Calculated properties

When monoclinic Pb<sub>3</sub>CdSeTe<sub>3</sub> (space group Cm, monoclinic) (at 6 GPa) is calculated with hybrid DFT (HSE06), the calculated band gap is 0.57 eV.
We ran hybrid DFT (HSE06) on Bi3In2O2F11 (space group Pnma) and found that its calculated band gap is 3.90 eV.
When perovskite FeTiO3 (space group Pnma) is calculated with M06-2X (remark: not the ground state), the calculated band gap is 5.64 eV.
When Bi2NiO6 (space group Pbcn) is calculated with DFT (r2SCAN), the calculated band gap is 0.00 eV.
When LiReBr6 (space group C2/m) is calculated with hybrid DFT (HSE06), the calculated band gap is 0.06 eV.
When orthorhombic Mg<sub>14</sub>ZnFeO<sub>16</sub> (space group Pmmm, orthorhombic) is calculated with hybrid DFT (HSE06), the calculated band gap is 3.55 eV.
When orthorhombic Ca<sub>2</sub>Au<sub>2</sub>Bi (space group Cmmm, orthorhombic) is calculated with r2SCAN+rVV10, the calculated band gap is 0.00 eV.
When InSbS3 (space group Cmc21) (on the lattice of InSbSe3) is calculated with HSE06+D3, the calculated band gap is 1.26 eV.
When InGa5As3Sb3 (space group P3m1) (+1.6% biaxial strain in the (0001) plane) is calculated with r2SCAN50, the calculated band gap is 2.25 eV.
When the (11-20) surface of CdS (space group R3m) (6.2 Å film) is calculated with hybrid DFT (HSE06), the calculated band gap is 2.92 eV. When bulk CdS (wurtzite, zincblende) is measured, the band gap is 2.42 eV (300 K, direct).
We ran hybrid DFT (HSE06) on cubic Mg<sub>3</sub>V<sub>2</sub>O<sub>8</sub> (magnesium orthovanadate) (space group P4<sub>3</sub>32, cubic) and found that its calculated band gap is 5.17 eV. When Mg3V2O8 (Cmce) is measured, the optical gap is 3.85 eV (fundamental absorption boundary, optical absorption).
When cubic Pa<sub>3</sub>PuO<sub>8</sub> (space group Pm-3m, cubic) is calculated with r2SCAN+U, the calculated band gap is 0.00 eV.
We ran r2SCANh on Tl2Hg3Se4 (space group C2/c) and found that its calculated band gap is 2.02 eV. Experimentally, Tl2Hg3Se4 (C2/c) has an optical gap of 1.57 eV (at an unstated temperature).
When trigonal SrMgPd<sub>2</sub>Ge<sub>2</sub> (space group P-3m1, trigonal) is calculated with DFT (r2SCAN), the calculated band gap is 0.00 eV.
We ran hybrid DFT (HSE06) on MnIr2Te6 (space group C2/m) and found that its calculated band gap is 0.00 eV.
We ran DFT (r2SCAN) on monoclinic CsHTe (space group P2<sub>1</sub>/m, monoclinic) and found that its calculated band gap is 2.86 eV.